Calculated properties

- pyrite-type SnO2 in Pa-3, no. 205, +1.5% shear, axes [110] and [001]: HSE lowest optical phonon frequency at Γ (imaginary shown as negative) 112.1 cm^-1
- Bi3Al2Ba2 in C2/m, no. 12: r²SCAN+rVV10 orbital-resolved DOS at EF for Ba 5d (eV⁻¹ per Ba atom) 0.15, orbital-resolved DOS at EF for Al 3p (eV⁻¹ per Al atom) 0.12, orbital-resolved DOS at EF for Bi 6s (eV⁻¹ per Bi atom) 0.018, orbital-resolved DOS at EF for Bi 6p (eV⁻¹ per Bi atom) 0.17
- HoPt2 in Fd-3m: rVV10 formation enthalpy -1.07 eV/atom
- Sr1.5Ba0.5CuO3 in Immm, no. 71, randomly mixed alloy: r²SCAN formation enthalpy -2.27 eV/atom
- I-43d Th3Sb4(110) on P42/mnm SnO2(100): r²SCAN+rVV10 with HSE06 band edges valence band step from SnO2 to Th3Sb4 3.23 eV, conduction band step from SnO2 to Th3Sb4 0.515 eV
- Ir3Cr2Mg in P4/mmm, no. 123: r²SCAN magnetic moment per atom 0.00 μ_B/atom
- BaSiO3 in R-3m, no. 166, uniaxial strain ε = -1.5% along [1-100]: AM05 strain energy per atom 2.169 meV per atom, tension-positive uniaxial stress -3.942 GPa
- NaSbO3/PbGe0.75Ti0.25O3 interface, pseudomorphic on SrHf0.25Ti0.75O3(001): a dielectric-dependent hybrid + spin-orbit coupling valence band step from PbGe0.75Ti0.25O3 to NaSbO3 -1.71 eV, calculated bandgap of NaSbO3 2.94 eV, calculated bandgap of PbGe0.75Ti0.25O3 2.46 eV
- LiHo3Ge2O8F2 in C2/c, Li vacancy: r²SCAN with HSE06 band edges (remark: further charges may be stable) number of unpaired electrons in the 0 charge state 1, number of unpaired electrons in the -1 charge state 0.00
- amorphous germanium-tellurium-sulfur (35 at.% Ge, 15 at.% Te and 50 at.% S): r²SCAN+rVV10 (remark: a learned potential made the glass) average Born dynamical charge of germanium 2.43 e, average Born dynamical charge of sulfur -1.54 e, average Born dynamical charge of tellurium -0.43 e
- ThBa3Se5S2 in Imm2, no. 44, F_{S}: r²SCAN+rVV10 with HSE06 band edges FWHM at room temperature of the luminescence from electron capture by a centre of charge 0 0.46 eV
- MoInK2F6 in Pmmn, no. 59: r²SCAN+U+rVV10 hull distance 99 meV per atom, density 3.46 g/cm3
- SnPuRa2O6 in Fm-3m, no. 225: r²SCAN electron effective mass 3.40 m0
- chalcopyrite AgAlSe2 in I-42d: r²SCAN ratio of bulk to shear moduli (K/G) 3.35, longitudinal sound velocity vL 4.09 km/s, transverse wave speed cT 1.89 km/s, average acoustic velocity 2.13 km/s, Debye temperature (ΘD) 218 K, κL,min 0.52 W m-1 K-1
- Li2B10H10 in P6_422, no. 181: r²SCAN (remark: signs depend on the cell's orientation) r41 0.03 pm/V
- Ir3Cr in P2/m, no. 10: HSE (remark: not the ground state) mean density of states in a window of roughly ±0.4 eV centred on EF 0.568 states/eV per atom, largest on-site spin moment 3.076 μ_B
- Li4Ni3Co3O12 in P-1: r²SCAN+U magnetic moment per atom 0.00 μ_B/atom
- InTa4C3 in P6_3/mmc, no. 194: r²SCAN density of states at the Fermi energy including spin-orbit interaction 0.33 per eV per atom
- BiSn2Sb in R-3m, no. 166, 119Sn Mössbauer spectrum: r²SCAN+rVV10 Sn Mössbauer shift δ (w.r.t. CaSnO3 or SnO2) 2.56 mm/s
- PuDy3K4S8 in R-3m, no. 166: r²SCAN+rVV10 electron effective mass 8.90 m0
- Sr3N2 in P-3m1: r²SCAN lowest optical phonon frequency at Γ (imaginary shown as negative) 62.03 cm^-1
- Fe2Rb8O7 in P2_1/c, no. 14: HSE calculated bandgap 2.90 eV
- Cu2SiS3 in Cmc2_1, no. 36, uniaxial strain ε = -1% along [100]: SG4 calculated smallest direct gap 1.450 eV [measured: unstrained Cu2SiS3 (Cc): band gap 2.56 eV (powder)]
- Cu2MgSnS4 in I-4: MACE-MPA-0 (machine-learned potential) cell volume per atom 21.1 Å3/atom
- GaCa3P in Pnma, no. 62: r²SCAN+rVV10 lightness (L*) 69, CIELAB a* 6, CIE b* 11, C* 13
- amorphous Ti51Al25La24 oxide: r²SCAN+rVV10 (remark: a learned potential made the glass) density 4.459 g/cm3, E-modulus 112.777 GPa, ⟨CN_cation⟩ 5.741, mean bond distance 2.095 Å, formation energy per atom -3.432 eV/atom
- double perovskite BiLuSr2O6, (11-1) face: r²SCAN+rVV10 surface energy per unit area 1.36 J/m^2
- TlNa3K2Br6 in C2/m, no. 12: r²SCAN+rVV10 average net Bader charge per K atom 0.83 e, average net Bader charge per Na atom 0.88 e, average net Bader charge per Tl atom 0.65 e, average net Bader charge per Br atom -0.82 e
- C14H14N4O6 in P-1, no. 2: rVV10 (remark: without LO-TO splitting) ω_max(Γ) 3319 cm^-1
- AlRuSc in Imma, no. 74, 99Ru Mössbauer spectrum: r²SCAN isomeric shift of ruthenium referred to Ru metal -0.14 mm/s, eQV_zz(Ru) -1.07 mm/s, Vzz at the Ru nucleus -13.8 ×10²¹ V/m², Ru-site field-gradient asymmetry parameter 0.36
- Cr4MnCdS8 in F-43m, no. 216: r²SCAN valence band effective density of states Nv at room temperature 3.5e+19 per cm³, energy separation to the next valence band of the same spin 0.00 eV, energy distance to the opposite-spin VBM 0.35 eV
- Ta2FeO6 in P4_2/mnm, no. 136: r²SCAN+U linear thermal expansion coefficient αa at room temperature 4.0 ppm/°C, thermal expansion coefficient along the b axis at room temperature 4.0 ppm/°C, αc(300 K) 7.1 ppm/°C